According to r²SCAN, monoclinic ZnC4O4·2H2O (No. 15) has a bulk elastic modulus of 37 GPa.
According to PBEsol, monoclinic SnAuAgO2 (No. 15) (using the AgAuPbO2 cell parameters) has a bulk elastic modulus of 46 GPa.
According to r²SCAN, Ba(NO2)2·H2O (P65) has a bulk elastic modulus of 29 GPa.
At the r²SCAN level, monoclinic Pt4Ba8K (No. 12) shows a bulk elastic modulus of 16 GPa.
According to r²SCAN, tetragonal Cu2Ti2Sc2O (No. 139) has a bulk elastic modulus of 126 GPa.
According to r²SCAN, orthorhombic Fe3VTa4 (No. 47) has a bulk elastic modulus of 208 GPa.
At the HSE06 level, orthorhombic Sn2PtPd (No. 31) shows a bulk elastic modulus of 117 GPa.
According to r²SCAN, Mg7Pd2Zn2 (C2/m) has a bulk elastic modulus of 65 GPa.
At the r²SCAN level, Al8Si (I4/mmm) shows a bulk elastic modulus of 93 GPa.
According to r²SCAN, tetragonal RhFeYSi2 (No. 119) has a bulk elastic modulus of 134 GPa.
According to PBEsol, tetragonal InZr2Hf (No. 123) has a bulk elastic modulus of 108 GPa.
At the PBEsol level, AlPS2Te2 (P1) shows a bulk elastic modulus of 20 GPa.
At the rVV10 level, monoclinic ThNa2Br5Cl (No. 8) shows a bulk elastic modulus of 13 GPa.
According to r²SCAN, orthorhombic CuPdYLa (No. 38) has a bulk elastic modulus of 68 GPa.
At the r²SCAN level, CaAu2Al5 (Immm) shows a bulk elastic modulus of 93 GPa.
According to MACE-MPA-0 (machine-learned potential), monoclinic AuNaTe2 (No. 12) (remark: doubtful: it relaxed to a cell whose proportions differ from the given one's by over 8%) has a bulk elastic modulus of 21 GPa.
According to HSE06, orthorhombic CdCu2GeSe2Te2 (No. 42) has a bulk elastic modulus of 53 GPa.
At the rVV10 level, monoclinic HgNb2Cl6 (No. 12) shows a bulk elastic modulus of 23 GPa.
At the r²SCAN level, rhombohedral Rh2V2C (No. 166) shows a bulk elastic modulus of 249 GPa.
At the PET-OMat-S (machine-learned potential) level, ReCu4In (F-43m) shows a bulk elastic modulus of 156 GPa.
According to r²SCAN, cubic YbB12 (No. 225) has a bulk elastic modulus of 215 GPa. Measurements on it find a bulk modulus of 201.5 GPa (single crystal, 0 K, ultrasonic pulse-echo).
According to HSE06, cubic TlPt3 (No. 221) has a bulk elastic modulus of 205 GPa.
At the r2SCAN+rVV10 level, monoclinic IrCoSe3 (No. 14) shows a bulk elastic modulus of 141 GPa.
According to PET-OMat-S (machine-learned potential), orthorhombic Fe4TiZr3H4 (No. 42) has a bulk elastic modulus of 133 GPa.